Task: estimate the r2SCAN meta-GGA result for YRhPdZn (F4̄3m).
Answer: colour CIELAB (L*) 79, colour CIELAB (a*) 1, colour CIELAB (b*) 7 and colour CIELAB (C*) 7

Q: What does rev-vdW-DF2 give for ZrWSSe₃ (P3m1)?
A: The density of states within about 0.2 eV of the Fermi level is 0.297 states/eV per atom.

Task: estimate the DD-r2SCANH result for Janus SnSSe.
Answer: calculated band gap 1.78 eV
As measured, SnSSe (alloy, P-3m1) has a band gap of 1.59 eV (nanostructure, diffuse reflectance).

Task: estimate the PBEsol+D3(BJ) result for BeAu₂Br₄ (I4̄2m).
Answer: hole mass (harmonic mean over directions) 0.668 m_e

Task: estimate the r2SCAN with HSE06 band edges result for Cd-site In in AgCd₂AlO₄ (I4̄2m) (in equilibrium with the phases into which the crystal would decompose).
Answer: formation energy with Fermi level in mid gap -0.27 eV

Q: What does r2SCAN meta-GGA give for the (110) surface of YVO2(SeO3)2 (Aem2) (ending in O over O and O)?
A: The surface energy is 0.70 J/m².

Task: estimate the HSE06 hybrid DFT result for BaMoPO6 (P-31c).
Answer: largest spin moment on one atom 0.853 μB

Q: What does r2SCAN meta-GGA give for NaSb (P21/c)?
A: The lattice thermal conductivity along a at 300 K by the Boltzmann equation in r2SCAN is 0.54 W/(m K), the lattice thermal conductivity along b at 300 K by the Boltzmann equation in r2SCAN is 1.04 W/(m K), the lattice thermal conductivity along c at 300 K by the Boltzmann equation in r2SCAN is 0.54 W/(m K), the free path beyond which half of the heat is carried at 300 K by the Boltzmann equation in r2SCAN is 15.0 nm, the mean lattice thermal conductivity with one isotope of each element at 300 K by the Boltzmann equation in r2SCAN is 0.72 W/(m K) and the share of the heat-carrying phonons' scattering that is by four-phonon collisions at 300 K by the Boltzmann equation in r2SCAN is 8.6 %.